Calculations on ScAlN2 (P4/nmm) with r2SCAN yield a calculated band gap of 0.64 eV. With HSE06, we obtain for SnK2As2S6 (P-3, #147) a calculated band gap of 1.93 eV. Measurements on it find a band gap of 1.89 eV (powder, diffuse reflectance). Calculations on cubic CaF2 (+0.5% axial strain in the [001] direction) with PBEsol yield a calculated band gap of 7.18 eV. In experiments on unstrained CaF2 (Fm-3m), the band gap is 12.0 eV (approximate value). Calculations on Mg4Pr4H (P4/mmm, #123) with r2SCAN (remark: 4f levels left out) yield a calculated band gap of 0.00 eV. With r²SCAN+rVV10, we obtain for Hf3Co3SbTe3 (R3m, #160) a calculated band gap of 0.26 eV. With HSE06, we obtain for double perovskite MoMgSr2O6 (I4/m, #87) a calculated band gap of 3.65 eV. In experiments on it, the band gap is 2.7 eV (powder, diffuse reflectance). Calculations on SnLa2S5 (Pbam, #55) with GW (G₀W₀@r²SCAN) yield a calculated band gap of 0.70 eV. With HSE06, we obtain for Mn7SiO12 (P42/nmc, #137) a calculated band gap of 1.92 eV. Calculations on RbOH·3H2O (P1, #1) with r²SCAN+rVV10 yield a calculated band gap of 5.41 eV. With HSE06, we obtain for WSe2 (C2/m) a calculated band gap of 0.00 eV. In the lab, WSe2 (P63/mmc) shows a band gap of 1.2 eV (n-type). With HSE06, we obtain for antifluorite Rb2S a calculated band gap of 2.92 eV. Calculations on K2HgTiO4 (Amm2) with HSE06 yield a calculated band gap of 2.33 eV. Calculations on antifluorite Na2Se (-1.5% axial strain in the [001] direction) with HSE06+D3(BJ) yield a calculated band gap of 3.03 eV. Calculations on CdHgO2 (Cmcm, #63) with r2SCAN yield a calculated band gap of 0.90 eV. With PBEsol, we obtain for rocksalt SrTe (pressurized to 1 GPa) a calculated band gap of 1.49 eV. Measurements on SrTe (Fm-3m) at ambient pressure find a smallest direct gap of 3.6 eV (optical spectroscopy). With r²SCAN+rVV10, we obtain for CdSn2O3 (Cmm2, #35) a calculated band gap of 0.00 eV. Calculations on GeC (R-3m, #166) (+2.4% strain along the [0001] axis, no transverse cell relaxation) with HSE06@PBE yield a calculated band gap of 0.97 eV. Calculations on KAgSe (P4/nmm) with HSE06 yield a calculated band gap of 1.40 eV. With B3PW91, we obtain for Sc3BSn (Pm-3m) a calculated band gap of 0.00 eV. Calculations on BeCa2P2 (Pnma, #62) with HSE06 yield a calculated band gap of 0.82 eV. With HSE06, we obtain for VBiCa2O6 (Cmc21, #36) a calculated band gap of 4.21 eV. Calculations on cubic In2CdS4 with r2SCAN yield a calculated band gap of 1.77 eV. Experimentally, it has a band gap of 2.35 eV (single crystal, room-temperature optical absorption). With HSE06+D3, we obtain for TaAu2LiS4 (P2/m, #10) a calculated band gap of 0.00 eV. With r2SCAN, we obtain for Mn2NbH7 (Cc, #9) a calculated band gap of 0.00 eV. With PBE, we obtain for ZnMgTb (P-62m, #189) (remark: 4f levels left out) a calculated band gap of 0.00 eV. Calculations on SrV2F12 (P-4m2) with HSE06 yield a calculated band gap of 4.83 eV. With HSE06, we obtain for TcLiN2 (P63/mmc, #194) a calculated band gap of 0.70 eV. With mBJ, we obtain for GaScN2 (P-4m2, #115) a calculated band gap of 3.23 eV. Calculations on Al3GaO6 (R3, #146) with HSE06 yield a calculated band gap of 6.84 eV. Measurements on Al3GaO6 (alloy, R-3c) find a band gap of 7.88 eV (film, XPS energy-loss onset). Calculations on a (11-20)-oriented AlGaSbAs surface (R3m, #160) (4.2-Å-thick slab) with r²SCAN+D3(BJ) yield a calculated band gap of 1.81 eV. With HSEsol, we obtain for NiAs-type MgPo (P63/mmc, #194) a calculated band gap of 0.94 eV. Calculations on BeYRbF6 (P21/m, #11) with HSE06 yield a calculated band gap of 9.86 eV.